Computed values

Y2GeTe4 [C2/m] (at 300 K) was studied in r2SCAN+rVV10, where its lattice thermal conductivity (κl) along [100] equals 0.77 W/(m K), its LTC along the b-axis equals 0.99 W/(m K) and its κL along c equals 0.78 W/(m K).
Within r2SCAN+rVV10, CsLuS2 [P63/mmc] (at 600 K) is found to have a lattice thermal conductivity of 2.0 W/(m K), a kL (no isotope scattering) of 2.0 W/(m K), a κL at 100 nm grain size of 1.6 W/(m K), a phonon thermal diffusivity of 1.3 mm²/s, an isochoric volumetric heat capacity of 1.50 MJ/(m³ K) and a heat-capacity-weighted anharmonic phonon linewidth as a percentage of frequency of 3.6.
Sb3O4F [P21/c] (at 600 kelvin) was studied in r²SCAN, where its lattice thermal conductivity equals 0.88 W/(m K), its kL (no isotope scattering) equals 0.88 W/(m K), its κL at 100 nm grain size equals 0.82 W/(m K), its phonon thermal diffusivity equals 0.39 mm²/s, its isochoric volumetric heat capacity equals 2.25 MJ/(m³ K) and its heat-capacity-weighted anharmonic phonon linewidth as a percentage of frequency equals 7.3.
α-cadmium(II) chromate (at 600 kelvin) was studied in r²SCAN, where its lattice thermal conductivity (κl) along [100] equals 2.5 W/(m K), its LTC along the b-axis equals 1.4 W/(m K) and its κL along c equals 1.6 W/(m K).
Within r²SCAN, Sr3AgSbO6 [R-3c] (at 300 kelvin) is found to have a lattice thermal conductivity of 2.4 W/(m K), a kL (no isotope scattering) of 2.4 W/(m K), a κL at 100 nm grain size of 1.9 W/(m K), a phonon thermal diffusivity of 1.0 mm²/s, an isochoric volumetric heat capacity of 2.35 MJ/(m³ K) and a heat-capacity-weighted anharmonic phonon linewidth as a percentage of frequency of 3.3.
Within r²SCAN, Y2O2(O2) [C2/m] (at 600 kelvin) is found to have a lattice thermal conductivity of 8.0 W/(m K), a kL (no isotope scattering) of 8.0 W/(m K), a κL at 100 nm grain size of 6.1 W/(m K), a phonon thermal diffusivity of 2.7 mm²/s, an isochoric volumetric heat capacity of 3.01 MJ/(m³ K) and a heat-capacity-weighted anharmonic phonon linewidth as a percentage of frequency of 3.0.
Zn3BeTe4 [I-42m] (at 600 kelvin) was studied in r2SCAN+rVV10, where its lattice thermal conductivity (κl) along [100] equals 7.3 W/(m K), its LTC along the b-axis equals 7.3 W/(m K) and its κL along c equals 6.6 W/(m K).
Within r2SCAN+U, KNiP3O9 [R3] (at 300 kelvin) is found to have a lattice thermal conductivity (κl) along [100] of 2.6 W/(m K), a LTC along the b-axis of 2.6 W/(m K) and a κL along c of 4.4 W/(m K).
Within r²SCAN, CmCl3 [P63/m] (at 600 kelvin) is found to have a lattice thermal conductivity of 1.1 W/(m K), a kL (no isotope scattering) of 1.1 W/(m K), a κL at 100 nm grain size of 0.92 W/(m K), a phonon thermal diffusivity of 0.66 mm²/s, an isochoric volumetric heat capacity of 1.62 MJ/(m³ K) and a heat-capacity-weighted anharmonic phonon linewidth as a percentage of frequency of 6.7.
Within r2SCAN+rVV10, Sr5Si2P6 [Pbam] (at 300 K) is found to have a lattice thermal conductivity (κl) along [100] of 2.4 W/(m K), a LTC along the b-axis of 2.2 W/(m K) and a κL along c of 5.4 W/(m K).
BaCaMgBi2 [Cmc21] (at 300 kelvin) was studied in r2SCAN+rVV10, where its lattice thermal conductivity equals 1.9 W/(m K), its kL (no isotope scattering) equals 2.0 W/(m K), its κL at 100 nm grain size equals 1.4 W/(m K), its phonon thermal diffusivity equals 1.7 mm²/s, its isochoric volumetric heat capacity equals 1.16 MJ/(m³ K) and its heat-capacity-weighted anharmonic phonon linewidth as a percentage of frequency equals 1.5.
Within r²SCAN, ErMoO4F [P21/c] (at 600 K) is found to have a lattice thermal conductivity (κl) along [100] of 1.6 W/(m K), a LTC along the b-axis of 1.4 W/(m K) and a κL along c of 1.7 W/(m K).
Within r²SCAN, Sr2Cu3O5 [Cmmm] (at 600 kelvin) is found to have a lattice thermal conductivity of 3.5 W/(m K), a kL (no isotope scattering) of 3.5 W/(m K), a κL at 100 nm grain size of 2.8 W/(m K), a phonon thermal diffusivity of 1.2 mm²/s, an isochoric volumetric heat capacity of 3.00 MJ/(m³ K) and a heat-capacity-weighted anharmonic phonon linewidth as a percentage of frequency of 5.5.
Within r2SCAN+U, Cu2FeAsO6 [P1] (at 600 kelvin) is found to have a lattice thermal conductivity (κl) along [100] of 3.5 W/(m K), a LTC along the b-axis of 3.3 W/(m K) and a κL along c of 3.5 W/(m K).
Within r²SCAN, L10-ordered MnGa (at 600 kelvin) (remark: metallic, and in good metals electrons carry most of the heat; by PBEsol, their part is 37 W/(m K) at 300 K; the lattice part leaves out scattering by electrons, so may be too high) is found to have a lattice thermal conductivity (κl) along [100] of 6.6 W/(m K), a LTC along the b-axis of 6.6 W/(m K) and a κL along c of 6.2 W/(m K).
Within r2SCAN+U, Mn2CrTaO6 [R3] (at 600 K) is found to have a lattice thermal conductivity (κl) along [100] of 2.9 W/(m K), a LTC along the b-axis of 2.9 W/(m K) and a κL along c of 3.0 W/(m K).
Within r²SCAN, ordered CuAlTe0.5S1.5 [C2] (at 300 kelvin) is found to have a lattice thermal conductivity of 5.7 W/(m K), a kL (no isotope scattering) of 5.8 W/(m K), a κL at 100 nm grain size of 2.3 W/(m K), a phonon thermal diffusivity of 3.2 mm²/s, an isochoric volumetric heat capacity of 1.81 MJ/(m³ K) and a heat-capacity-weighted anharmonic phonon linewidth as a percentage of frequency of 3.2.
Within r²SCAN, lithium monophosphide [P21/c] (at 300 kelvin) is found to have a lattice thermal conductivity (κl) along [100] of 1.8 W/(m K), a LTC along the b-axis of 3.0 W/(m K) and a κL along c of 1.5 W/(m K).
B8 barium monoxide (at 300 kelvin) was studied in r²SCAN, where its lattice thermal conductivity equals 4.5 W/(m K), its kL (no isotope scattering) equals 4.5 W/(m K), its κL at 100 nm grain size equals 3.7 W/(m K), its phonon thermal diffusivity equals 2.4 mm²/s, its isochoric volumetric heat capacity equals 1.88 MJ/(m³ K) and its heat-capacity-weighted anharmonic phonon linewidth as a percentage of frequency equals 4.2. Measurements on BaO (Fm-3m) find a thermal conductivity of 2.3 W/(m K) (300 K).
Within r2SCAN+rVV10, La4N2Te3 [C2/m] (at 300 K) is found to have a lattice thermal conductivity (κl) along [100] of 1.1 W/(m K), a LTC along the b-axis of 3.3 W/(m K) and a κL along c of 1.3 W/(m K).
cadmium carbodiimide [R-3m] (at 300 kelvin) was studied in r²SCAN, where its lattice thermal conductivity (κl) along [100] equals 5.7 W/(m K), its LTC along the b-axis equals 5.7 W/(m K) and its κL along c equals 9.4 W/(m K).
Within r²SCAN, AgAlGeS4 [I-4] (at 600 kelvin) is found to have a lattice thermal conductivity of 1.1 W/(m K), a kL (no isotope scattering) of 1.1 W/(m K), a κL at 100 nm grain size of 0.84 W/(m K), a phonon thermal diffusivity of 0.64 mm²/s, an isochoric volumetric heat capacity of 1.76 MJ/(m³ K) and a heat-capacity-weighted anharmonic phonon linewidth as a percentage of frequency of 6.9.
NaZnAs [P4/nmm] (at 300 kelvin) was studied in r²SCAN, where its lattice thermal conductivity (κl) along [100] equals 3.1 W/(m K), its LTC along the b-axis equals 3.1 W/(m K) and its κL along c equals 1.7 W/(m K).
BaCaSn [Pnma] (at 300 kelvin) was studied in r²SCAN, where its lattice thermal conductivity equals 1.6 W/(m K), its kL (no isotope scattering) equals 1.6 W/(m K), its κL at 100 nm grain size equals 1.2 W/(m K), its phonon thermal diffusivity equals 1.5 mm²/s, its isochoric volumetric heat capacity equals 1.06 MJ/(m³ K) and its heat-capacity-weighted anharmonic phonon linewidth as a percentage of frequency equals 1.4.